Osmium's electron affinity is 1.08 eV.

The measured electron affinity of lanthanum is 0.56 eV.

The electron affinity of platinum is 2.13 eV.

Tables give the electron affinity of lutetium as 0.24 eV.